Simulation summary

According to r²SCAN, GaN4TaZn2 (space group I-4) has a formation energy of -0.67 eV/atom.
At the PET-OMAD-S (machine-learned potential) level, ordered MgSe0.5S0.5 (space group P4/mmm) shows a Voigt–Reuss–Hill shear modulus of 46.92 GPa, an aggregate Young's modulus Y (VRH) of 114.8 GPa, a highest zone-center phonon frequency of the computed cell of 262.5 cm^-1, a mixing energy relative to MgS and MgSe in the Fm-3m structure of 21.34 meV/atom, a polycrystalline Poisson's ratio ν (Hill average) of 0.223 and a polycrystalline P-wave velocity of 6.116 km s⁻¹.
In the lab, Cu2O (Pn-3m) shows a thermal conductivity of 5.58 W/(m K) (cuprite, 299 K). At the Boltzmann equation in r2SCAN level, Cu2O (space group Pn-3m) shows a κl,avg at T = 300 K (r²SCAN) of 3.84 W/m-K.
At the r2SCAN, from the optical spectrum level, AuGeZn (space group F-43m) shows an intraband plasma frequency of 7.06 eV.
At the r2SCAN+U level, NaMo2O4 (space group P-1) shows a formation energy of -1.92 eV/atom.
According to r2SCAN+rVV10, RbYHgS3 (space group P21/m) has a volume per atom of 27.9 Å3/atom.
At the r²SCAN level, BiCdNi3S2 (space group R-3m) shows a calculated density of 7.97 g/cm^3, a cohesive energy (E_coh) of 3.67 eV/atom and a DOS(EF) of 0.351 per eV per atom.
According to HSE06, PbAcO2Cl (space group Cmcm) has a calculated minimum vertical gap between the valence and conduction bands of 4.46 eV.
According to r²SCAN, In3Li3Mo2O12 (space group R3) has a formation energy of -2.03 eV/atom.
According to r²SCAN, NaNi4P3 (space group P4/mmm) has a bulk modulus K of 144 GPa.
According to r²SCAN, H2HgPbYb3 (space group I4mm) has an E_hull (compound itself excluded from the hull) of 17 meV/atom and a DOS(EF) of 0.64 per eV per atom.
According to r2SCAN+rVV10, Al3Pt2Zn (space group Pn-3m) has a calculated VBM–CBM gap of 0.00 eV.
At the r2SCAN+U level, GaCr2WO8 (space group Imm2) shows a calculated density of 6.59 g/cm^3 and an E_hull (compound itself excluded from the hull) of 26 meV/atom.
At the PBEsol level, Y3LuPt4Sb4 (space group P-43m) shows a formation energy of -1.22 eV/atom.
In experiments on unstrained SiO2 (P42/mnm), the volume is 7.75 Å³/atom (diffraction). At the non-SCC DFTB (tight binding) level, stishovite (SiO2) (space group P42/mnm) (+1% uniaxial strain along [100]) shows a volume per atom of 7.5 Å3/atom.
Experiment gives Nb (Im-3m) at ambient pressure a plasma energy of 7.91 eV (from infrared Drude fit, optical) and a product of resistivity and mean free path of 3.72 10⁻¹⁶ Ω m² (the material constant of Mayadas et al.). According to PBEsol, body-centered cubic niobium metal (at 15 GPa) has a DOS near EF (about ±0.2 eV) of 1.355 states/eV per atom, an average vF of 6.157 10⁵ m/s, an unscreened plasma energy averaged over polarisation directions of 10.11 eV and a direction-averaged ρλ of 3.607 10⁻¹⁶ Ω m².
When CdSe (F-43m) is measured, the electron mass is 0.119 m_e (film, doped, 10.5 nm, 4.2 K, cyclotron resonance). According to PBEsol+D3(BJ), zinc-blende CdSe (space group F-43m) has an electron effective mass of 0.05 mₑ.
According to PBEsol, AlGa3P4 (space group P-43m) has a Voigt–Reuss–Hill shear modulus of 51.00 GPa, an aggregate Young's modulus Y (VRH) of 127.6 GPa, a highest zone-center phonon frequency of the computed cell of 429.9 cm^-1, a mixing energy relative to GaP and AlP in the F-43m structure of 3.146 meV/atom, a polycrystalline Poisson's ratio ν (Hill average) of 0.251 and an empirically predicted hardness HV of 7.701 GPa.
At the LDA level, ordered In0.25Ga0.25Al0.5N (space group I-4) (remark: doubtful) shows a mh* (harmonic average over directions) of 0.515 mₑ.
At the the learned potential PET-OMATPES, at its own relaxed structure and not DFT's level, UHgTlBiN (space group P4/nmm) shows a volume V after geometry optimisation with a machine-learned force field of 26.07 Å3/atom, a formation energy from a machine learning potential at its own optimized geometries of -0.652 eV/atom and a MLIP energy above competing phases (MLIP-relaxed structures) of 77 meV/atom.
At the PBE level, O6PbSrZr2 (space group Amm2) (remark: doubtful) shows a mh* (harmonic average over directions) of 1.716 mₑ.
According to r²SCAN, palladium monogermanide (space group P213) has a calculated VBM–CBM gap of 0.00 eV.
At the BLYP+D3(BJ) level, Ba2IP (space group R-3m) shows a min. optical phonon freq. at Γ (imag. as negative) of 61.04 cm^-1.
As measured, Sb2O3 (phase not stated) has a density of 5.67 g/cm³ (printed as specific gravity) and a cohesive energy of 4.0547 eV per atom (0 K). At the r²SCAN level, antimony(III) oxide (space group P42/nmc) shows a calculated density of 5.78 g/cm^3, an E_hull (compound itself excluded from the hull) of 55 meV/atom and a cohesive energy (E_coh) of 4.07 eV/atom.
At the r2SCAN+U level, Ge2NaO6V (space group C2/c) shows a calculated density of 4.52 g/cm^3 and an E_hull (compound itself excluded from the hull) of -21 meV/atom.
At the optB88-vdW level, B2NP (space group P-4m2) (+4.5% uniaxial strain along [001], other dimensions held) shows an energy relative to the unstrained structure of 26.41 meV/atom and a uniaxial stress (tension positive) of 20.48 GPa.
According to PET-OMAD-S (machine-learned potential), ordered Rb0.25Na0.75Br (space group Pm-3m) has a volume per atom of 30.9 Å3/atom.
According to r2SCAN+D3(BJ), vanadium on the W site (next to 5 S and 1 Te) in ordered WS1.25Te0.75 (space group Cm) (1 in 8) has a calculated largest energy gap near the Fermi level of 0.648 eV and a calculated occupied-unoccupied gap of 0.000 eV.
According to HSE06, Ga2MoO6Pt (space group Cmmm) has a maximum magnetic moment on an individual atom of 1.17 μB and a magnetisation μ0M of 0.00 T.
According to r2SCAN+U, Br6Cs2FeV (space group Fm-3m) has a formation energy of -1.43 eV/atom.
At the rev-vdW-DF2 level, a sheet of C2CoN2S2 (space group C2/m) (1 layer) shows a cleaving energy of 0.26 J m⁻².
At the PBEsol level, Nb2CSi (space group P-6m2) shows a min. optical phonon freq. at Γ (imag. as negative) of 160.1 cm^-1, a basal-plane resistivity due to electron-phonon scattering at 300 K of 39.61 uOhm cm, a phonon-induced electrical resistivity in the c direction at 300 K of 79.33 uOhm cm, an e-ph coupling constant of 0.437 and an electronic MFP λe (T = 300 K) of 4.274 nm.